Calculated properties

compound	space group	case	method	remark	result	experiment
Hf6N8Sc	No. 225	-	r²SCAN	-	mean atomic volume 12.0 Å^3/atom	-
LiTaF6	R-3	S on F's site	HSE06	further charges may be stable	(+1/+3) charge transition level above the VBM 3.51 eV; (+1/+3) charge transition level below the CBM 5.10 eV; (0/+1) charge transition level above the VBM 4.23 eV; donor ionization energy (0/+1) 4.39 eV; acceptor ionization energy (-1/0) 5.66 eV; (-1/0) charge transition level below the CBM 2.95 eV	-
CdSe	P63mc	Ni on Cd's site, site 2a at 0 0 0	r2SCAN+rVV10 with HSE06 band edges	-	zero-phonon line (ZPL) for electron capture at q = +1 1.37 eV; Franck-Condon shift dFC for capture of an electron by a center of charge +1 0.24 eV; mean phonon energy ħω for electron capture at q = +1 20 meV; S (Huang–Rhys, lower bound) for e⁻ capture at q = +1 12.2; classical electron capture barrier ΔEb (initial charge +1) 1.33 eV; peak emission energy Eem for electron capture at charge +1 (if radiative) 1.13 eV	-
Ti2W2C3	R3m	-	PBEsol	-	mean atomic volume 11.1 Å^3/atom	-
AsCd2Ge2P2Sb	No. 5	-	PET-OMat-S (machine-learned potential)	-	GH 25.93 GPa; E_VRH 66.62 GPa; Poisson's ratio (Voigt–Reuss–Hill average) 0.284; aggregate compressional wave velocity VP 4.154 km s⁻¹; transverse elastic wave velocity in the polycrystal 2.279 km s⁻¹; elastic-constant Debye temperature TD 254.9 K	-
Sr3Co2O5Cl2	Imm2	-	r2SCAN+U+rVV10	-	largest atom-resolved magnetic moment 2.79 μ_B; net magnetization 0.00 T	-
GeO5Sr3	No. 215	-	PBEsol	without LO-TO splitting	ω_max(Γ) 734 cm-1	-
GaNaSe2	No. 122	-	B1WC	-	theoretical lowest direct band-gap energy E_dir 2.796 eV	-
S2Cl2	Fdd2	-	r2SCAN+rVV10	-	electron effective mass along the c axis 2.7 m₀; effective mass of electrons along the crystallographic b axis 3.3 m₀; me* along a 7.1 m₀	-
Ga2Sb4Sr3	No. 15	-	r2SCAN+rVV10	-	specific heat capacity at constant volume cV (T = 298 K) 0.245 J/g·K	-
ZrO2	Pca21	F on O's site, site 4a at 0.13 0.43 0.36	HSE06	further charges may be stable	(0/+1) charge transition level above the VBM 5.14 eV; donor ionization energy (0/+1) 0.36 eV	-
GeTe2Y3	No. 12	-	BLYP	-	theoretical bandgap energy 0.00 eV	-
O7Sr3Ta2	No. 139	-	r²SCAN	-	Ta 5d PDOS per atom integrated over occupied states 2.8; centroid of the occupied Ta 5d PDOS (EF = 0) -5.94 eV; O 2p PDOS per atom integrated over occupied states 5.1; centroid of the occupied O 2p PDOS (EF = 0) -6.54 eV	-
BiCuS3Sr	No. 63	-	r2SCAN shifted to the HSE06 gap	-	RI at 589 nm (along a) 3.10; index of refraction along b at a wavelength of 589 nm 2.94; refractive index n in the crystallographic c direction at λ = 589 nm 3.26	-
Mo3NiSe8	No. 148	-	MACE-MPA-0 (machine-learned potential)	without LO-TO splitting	ω_max(Γ) 174 cm-1	-
trigonal Ho2O2Se(0001) on top of hexagonal MoSe2(0001)	-	-	r2SCAN+rVV10	-	work of separation W_sep 0.379 J/m²; d_min (film–substrate) 3.07 angstrom; interfacial dipole energy 0.0615 eV	-
S2SeZn3	No. 186	-	r²SCAN	-	lattice constant a 3.870 angstrom; c-axis length 19.07 angstrom; theoretical density 4.554 g/cc; nearest-neighbor distance averaged over all atoms 2.353 angstrom	-
O12S3Sc2	No. 167	-	r²SCAN	-	mean atomic volume 14.8 Å^3/atom	volume 14.46 Å³/atom (diffraction)
As3Ga4P	No. 215	-	r²SCAN	-	Froehlich coupling parameter of the electron polaron 0.071; conduction-band polaron binding energy 2.8 meV; conduction-band polaron mass 0.073 m₀; Fröhlich polaron coupling constant for holes 0.164; hole polaron stabilization energy 6.4 meV; polaronic hole mass 0.41 m₀	-
AlGaZn2	No. 12	(001) in-plane biaxial strain of +2.4%, no out-of-plane cell relaxation	LDA	-	theoretical bandgap energy 0.00 eV	-
alpha-Zr	No. 194	temp. 300 K	r²SCAN	-	median phonon mean free path for heat conduction 16 nm; median heat-carrier speed 2.5 km s⁻¹; median lifetime of heat-carrying phonons 6.0 ps	-
In6N2P3Sb	No. 6	substitutional Ge impurity at the P site (site 3 of 3), 1 out of 6	HSE06	-	mean density of states in a window of roughly ±0.4 eV centred on EF 0.109 states/eV per atom	-
NpO6Tl2Y	No. 225	-	r²SCAN	-	formation energy per atom -2.43 eV atom⁻¹	-
Hg2Ho	No. 191	-	r²SCAN	-	bulk modulus K 76 GPa	-
Ba2SSe3Ti	No. 71	holes	r2SCAN+SOC	The undoped crystal's own electrons and holes change the coefficient by 10 μV/K or more up to 10²⁰ per cm³ at 300 K, up to 10²⁰ at 600 K and up to 10²¹ at 900 K, and the second set's often at heavier doping and lower temperature too. Those values, of which some even have their sign reversed, hang on the gap, and on giving electrons and holes the same relaxation time. r2SCAN usually makes a gap too narrow. HSE06 gives these bands a gap of 0.36 eV	thermoelectric power (TEP) at 300 K with doping of 1e+18 per cubic centimetre -48 uV/K; thermoelectric power (TEP) at 300 K with doping of 1e+20 per cubic centimetre 134 uV/K; thermoelectric power (TEP) at 300 K with doping of 1e+21 per cubic centimetre 56 uV/K	-
CrNaS2	No. 164	-	r²SCAN	-	GH 42.09 GPa; E_VRH 104.0 GPa; elastic modulus C11 141.9 GPa; elastic modulus C12 40.93 GPa; elastic modulus C13 28.84 GPa; elastic modulus C33 114.4 GPa	-
ZrTiTe4	C2/m	+2.4% uniaxial strain along [100], other dimensions held	rev-vdW-DF2	-	theoretical bandgap energy 0.00 eV	-
Se8TiZr3	No. 65	-	HSE06	-	lattice constant a 8.981 angstrom; b 9.036 angstrom; c-axis length 7.540 angstrom; theoretical density 5.174 g/cc; nearest-neighbor distance averaged over all atoms 2.570 angstrom	-
As2CK2	No. 12	-	LDA	-	directionally averaged hole effective mass (harmonic mean) 1.194 m₀	-
AlS6Sc2Y	No. 146	-	HSE06	-	theoretical bandgap energy 2.75 eV	-
HIPbSe	No. 186	-	r2SCAN+rVV10	-	shortest H–Se bond length 1.47 angstrom; shortest Pb–Se bond length 3.00 angstrom; shortest H–I bond length 3.22 angstrom	-
B6Rh9Sr2	No. 191	-	r²SCAN	-	average QTAIM charge of Sr 1.40 e; average QTAIM charge of Rh -0.29 e; average QTAIM charge of B -0.03 e	-